DFT results

At the r2SCAN+U level, NdNiO3 [Pnma] shows a R(450 nm) of 12 %, a R(550 nm) of 15 %, a R(633 nm) of 21 % and a R(650 nm) of 23 %.
According to r2SCANh, Mg3P2 [P-3m1, no. 164] has a mean atomic volume of 19.4 Å³ per atom. Experimentally, Mg3P2 (Pn-3m) has a volume of 20.75 Å³/atom (diffraction).
At the r2SCAN+D3(BJ) level, TiSnPtS6 [R3] (+1% biaxial strain in the (0001) plane) shows a mean atomic volume of 20.9 Å³ per atom.
According to r²SCAN, Zr8Pd3In [P4/mmm, no. 123] has a real part of the dielectric constant at a wavelength of 633 nm of -3.0 and an Im(ε) at 633 nm of 27.
At the r2SCAN+D4 level, V3Te3I [P3m1, no. 156] shows an interlayer slip barrier per unit area of 1.47 meV/Å^2.
According to r2SCAN + SOC, electron carriers in C4H14O6P2Sn [P2_1/c, no. 14] has a (S²σ/τ)_max at T = 300 K of 9.5 ×10¹⁰ W/(m K² s), a (S²σ/τ)_max at T = 600 K of 18 ×10¹⁰ W/(m K² s) and a (S²σ/τ)_max at T = 900 K of 20 ×10¹⁰ W/(m K² s).
According to r²SCAN, InW3O9 [P6mm] has a DOS at EF with SOC of 0.11 per eV per atom.
At the r²SCAN level, Ca2Pd3AuSi4 [P-4m2] shows a nearest-neighbour spacing d(Si–Si) of 2.36 Å, a minimum palladium–silicon bond distance d_min of 2.45 Å, a minimum gold–silicon bond distance d_min of 2.50 Å and a minimum calcium–silicon bond distance d_min of 3.21 Å.
At the r2SCAN+rVV10 shifted to the HSE06 gap level, TlAcTe2 [R-3m] shows a calculated optical absorption onset relative to Eg of 0.84 eV, a direct-transition absorption onset at α = 10 × 10⁴ cm⁻¹ of 3.03 eV, a linear absorption coefficient (direct transitions, 589 nm) of 0.00 per μm and a theoretical maximum power conversion efficiency of a 0.5 μm thick solar cell from direct absorption of 7.8 %.
At the PET-OMAD-S (machine-learned potential) level, Hf3NbCN2 [Imm2, no. 44] (+1% strain along [001], no Poisson relaxation) shows an energy difference ΔE with respect to the unstrained lattice of 1.634 meV/atom and an applied uniaxial stress (σ > 0 for tension) of 3.925 GPa.
According to r²SCAN, the 151Eu Mössbauer resonance in EuSn [Cmcm, no. 63] has a chemical isomer shift of europium with respect to EuF3 of -9.9 mm/s, a Eu quadrupole coupling constant of -4.06 mm/s, a Eu-site Vzz of -3.23 ×10²¹ V/m² and a η of the EFG at Eu of 0.08.
According to r2SCAN+rVV10, CaEu2I6 [P-31m] has an electron effective mass of 0.67 m₀.
According to r²SCAN, the (110) surface of Sn2ClF3 [P213] has a surface formation energy of 0.24 J m⁻².
At the MACE-MPA-0+D3(BJ) (machine-learned potential) level, ScAgP2Se6 [P-31c] shows a mean atomic volume of 23.3 Å³ per atom.
According to MACE-MPA-0 (machine-learned potential), CsRbHg2Bi2 [P4mm] has a lowest optical-branch frequency at the BZ center (negative for an imaginary mode) of 33.62 cm^-1.
At the PET-OMAD-S (machine-learned potential) level, Y6P5Bi [C2/m] shows an isotropic shear modulus μ (Hill approximation) of 50.50 GPa, a VRH Young's modulus of 125.7 GPa, a maximum zone-centre vibrational frequency of the computational cell of 322.5 cm^-1, a Voigt-Reuss-Hill Poisson ratio ν_VRH of 0.245, a polycrystalline longitudinal sound velocity of 5.297 km/s and an isotropic aggregate VS of 3.080 km/s.
At the r2SCAN+U level, K2MnU3O11 [R-3c, no. 167] shows a bulk modulus B of 103 GPa.
According to r²SCAN, Ag3Au8Al2 [P2/m] has a mean Bader atomic volume of silver of 17.3 Å³, a mean Bader atomic volume of gold of 22.1 Å³ and a mean Bader atomic volume of aluminum of 5.7 Å³.
According to r²SCAN, PtSn [Pnma] has a real part of the dielectric constant at a wavelength of 633 nm of 3.5 and an Im(ε) at 633 nm of 29.
At the r²SCAN level, CaBi2RhO6 [P21/c] shows a mean atomic volume of 13.7 Å³ per atom.
At the r²SCAN level, Nb4Ir5In [P4/mmm, no. 123] shows a real part of the dielectric constant at a wavelength of 633 nm of 13 and an Im(ε) at 633 nm of 24.
At the r²SCAN level, SrPt3Al9 [R32, no. 155] shows a calculated E_gap with SO coupling of 0.00 eV.
At the DD-RSH-CAM level, an O-site vacancy in β-Ca2SiO4 (4e (0.15, 0.17, 0.14)) shows an ε(2+/0) − Ev of 5.23 eV, an Ec − ε(2+/0) of 3.32 eV, an ε(0/-) − Ev of 7.75 eV, an Ec − ε(0/-) of 0.81 eV, an ε(-/2-) − Ev of 8.43 eV and an Ec − ε(-/2-) of 0.13 eV.
At the r²SCAN level, NaBi2Sb3O11 [Pn-3] shows a per-atom electron population of the occupied Bi(6s) states of 1.8, a DOS-weighted average of E − E_VBM over occupied Bi 6s states of -7.71 eV, a per-atom electron population of the occupied Bi(6p) states of 1.3, a DOS-weighted average of E − E_VBM over occupied Bi 6p states of -2.79 eV, a per-atom electron population of the occupied Sb(5s) states of 0.7 and a DOS-weighted average of E − E_VBM over occupied Sb 5s states of -8.11 eV.